DFT results

AgOsCl6 (P42/m) by DFT-r2SCAN → antiferromagnetic transition temperature 36 K, MFA critical temperature Tc 97 K, Curie-Weiss temperature θCW -129 K, magnon bandwidth 19 meV, maximum spin-wave velocity 13 km s⁻¹
WMnP (tungsten manganese phosphide) (Pnma) by DFT-r2SCAN → antiferromagnetic transition temperature 609 K, MFA critical temperature Tc 789 K, magnon bandwidth 338 meV, maximum spin-wave velocity 56 km s⁻¹
Ti-Ni-Cu compound Ti3Ni2Cu (Cmmm) by DFT-r2SCAN → antiferromagnetic transition temperature 122 K, MFA critical temperature Tc 328 K, Curie-Weiss temperature θCW 312 K, magnon bandwidth 341 meV, maximum spin-wave velocity 5.3 km s⁻¹
brannerite-type V2CuO6 (C2/m) by DFT-r2SCAN → antiferromagnetic transition temperature 18 K, MFA critical temperature Tc 25 K, Curie-Weiss temperature θCW -5.7 K, magnon bandwidth 18 meV, maximum spin-wave velocity 6.5 km s⁻¹, minimum magnon velocity v_min 2.8 km s⁻¹; vs experimental value: V2CuO6 (P-1): Néel temperature 22.6 K (for Cu, of the Cu moments, by nuclear magnetic resonance, on a powder)
LaFe2P2 (I4/mmm) by DFT-r2SCAN (remark: The state that began with all its spins parallel has lost its moments, and lies 107 meV per spin above this order in r2SCAN, which is far less than parallel spins do in the model. So its spins don't follow the model, and none of these values can be relied on) → antiferromagnetic transition temperature 694 K, MFA critical temperature Tc 919 K, Curie-Weiss temperature θCW -813 K, magnon bandwidth 415 meV, maximum spin-wave velocity 110 km s⁻¹
CoSc2SnO6 (cobalt scandium tin oxide) (R3) by r2SCAN+U → antiferromagnetic transition temperature 3.9 K, MFA critical temperature Tc 5.0 K, Curie-Weiss temperature θCW -0.71 K, magnon bandwidth 1.1 meV, maximum spin-wave velocity 0.35 km s⁻¹, minimum magnon velocity v_min 0.28 km s⁻¹
trirutile-type Fe2LiF6 by r2SCAN+U → antiferromagnetic transition temperature 179 K, MFA critical temperature Tc 429 K, Curie-Weiss temperature θCW 162 K, magnon bandwidth 83 meV, maximum spin-wave velocity 8.9 km s⁻¹, minimum magnon velocity v_min 5.4 km s⁻¹; vs experimental value: Fe2LiF6 (P42nm): Néel temperature 105 K (by neutron diffraction, on a powder)
Ti6NbIn (Pm-3) by DFT-r2SCAN → antiferromagnetic transition temperature 77 K, MFA critical temperature Tc 205 K, Curie-Weiss temperature θCW 143 K, magnon bandwidth 293 meV
RbMnZrF7 (Cmcm) by r2SCAN+U → antiferromagnetic transition temperature 0.67 K, MFA critical temperature Tc 1.4 K, Curie-Weiss temperature θCW -1.9 K
BaRu2O6 (barium ruthenium oxide) (Pbam) by DFT-r2SCAN → antiferromagnetic transition temperature 601 K, MFA critical temperature Tc 891 K, Curie-Weiss temperature θCW -829 K, magnon bandwidth 210 meV, maximum spin-wave velocity 96 km s⁻¹, minimum magnon velocity v_min 56 km s⁻¹
Sr2FeWO6 (P21/c) by r2SCAN+U → antiferromagnetic transition temperature 18 K, MFA critical temperature Tc 27 K, Curie-Weiss temperature θCW -37 K, magnon bandwidth 4.1 meV, maximum spin-wave velocity 2.9 km s⁻¹, minimum magnon velocity v_min 2.3 km s⁻¹; vs experimental value: Néel temperature 40 K
Ti-Ir-Ga compound Ti3Ir2Ga (P4/mmm) by DFT-r2SCAN → antiferromagnetic transition temperature 153 K, MFA critical temperature Tc 275 K, Curie-Weiss temperature θCW 254 K, magnon bandwidth 566 meV
C6H4CuN6O2 (P21/m) by r2SCAN+rVV10 → antiferromagnetic transition temperature 5.4 K, MFA critical temperature Tc 13 K, Curie-Weiss temperature θCW -1.7 K, magnon bandwidth 9.6 meV, maximum spin-wave velocity 3.5 km s⁻¹
Mg5MnO6 (magnesium manganese oxide) (C2/m) by r2SCAN+U → antiferromagnetic transition temperature 3.3 K, MFA critical temperature Tc 4.8 K, Curie-Weiss temperature θCW -2.8 K, magnon bandwidth 0.55 meV, maximum spin-wave velocity 0.34 km s⁻¹, minimum magnon velocity v_min 0.09 km s⁻¹
Sc2MnZnC (scandium manganese zinc carbide) (P4/mmm) by DFT-r2SCAN (remark: With all its spins parallel, the crystal lies 288 meV per spin above this order in r2SCAN, which is far more than in the model. So its spins don't follow the model, and none of these values can be relied on) → antiferromagnetic transition temperature 984 K, MFA critical temperature Tc 1390 K, Curie-Weiss temperature θCW 439 K, magnon bandwidth 397 meV
Tl3CdMn2F9 (P-3m1) by r2SCAN+U → antiferromagnetic transition temperature 26 K, MFA critical temperature Tc 48 K, Curie-Weiss temperature θCW -63 K, magnon bandwidth 4.5 meV, maximum spin-wave velocity 2.1 km s⁻¹, minimum magnon velocity v_min 1.7 km s⁻¹